* Co3PdSb4 in P63/mmc, No. 194: r2SCAN meta-GGA volume 18 Å³/atom
* Li2GeMoN4 in I-4, No. 82: r2SCAN meta-GGA volume 12 Å³/atom
* Tl2SbBi in R3m, No. 160: DFT (PBEsol) volume 38 Å³/atom
* Be4Te3Se in Amm2, +3% biaxial strain in the (010) plane: AM05 volume 23 Å³/atom
* MnFe3Al in P21/c, No. 14: r2SCAN meta-GGA volume 13 Å³/atom
* NbMo2Ru9 in P-3m1, No. 164: HSE06 hybrid DFT volume 14 Å³/atom
* Pb2Sn2SSe3 in Pmm2, No. 25, under uniaxial strain of +0.75% in the [010] direction: BEEF-vdW volume 30 Å³/atom
* CsBa2Nb3O10 in P4/mmm: r2SCAN meta-GGA volume 16 Å³/atom; vs experiment: volume = 15.40 Å³/atom (diffraction)
* Ag2ZnPbTe4 in I-42m, No. 121: DFT (PBEsol) volume 32 Å³/atom
* RbK2ScCl6 in R-3: MACE-MPA-0 (machine-learned potential) volume 33 Å³/atom
* YZnGa2Al in I-4m2: r2SCAN meta-GGA volume 18 Å³/atom
* Sr2YTaO6 in P21/c: PBE0 volume 14 Å³/atom; vs experiment: volume = 14.04 Å³/atom (293 K, diffraction)